First-principles data

MoNi₂S₅ [No. 12] was studied in r2SCAN+rVV10, where its average volume per atom equals 16 Å³/atom. Within PET-OMAD-S+D3(BJ) (machine-learned potential), LaH₂I [No. 164] is found to have an average volume per atom of 19 Å³/atom. Within r2SCAN+rVV10, Pd₃Ta₃Te₁₄ [No. 11] is found to have an average volume per atom of 27 Å³/atom. CrVTi₃N₅ [No. 160] was studied in PBEsol, where its average volume per atom equals 9 Å³/atom. Within PBEsol, Ni2ZnHgGa2 [Pmmm] (1 + 1 superlattice) is found to have an average volume per atom of 16 Å³/atom. Within rVV10, SnWSSe3 [P3m1] is found to have an average volume per atom of 23 Å³/atom. Cd₃Mg₂SeTe₄ [No. 160] was studied in r2SCAN, where its average volume per atom equals 33 Å³/atom. Within rSCAN, LaAuSb [P63mc] is found to have an average volume per atom of 27 Å³/atom. When LaAuSb (P63/mmc) is measured, the volume is 26.13 Å³/atom (295 K, diffraction). Within r2SCAN, ZnMg₃CsPAs₂ [No. 25] (biaxially strained by -1% in the (010) plane) is found to have an average volume per atom of 25 Å³/atom. RuNaS₂ [No. 164] was studied in PET-OMat-S (machine-learned potential), where its average volume per atom equals 18 Å³/atom. Within HSE06, indium vanadate (InVO₄) [No. 88] is found to have an average volume per atom of 11 Å³/atom. Experimentally, InVO4 (Cmcm) has a volume of 13.53 Å³/atom (diffraction). Within vdW-DF3-opt2, Ta₃Te₄ [No. 176] is found to have an average volume per atom of 26 Å³/atom.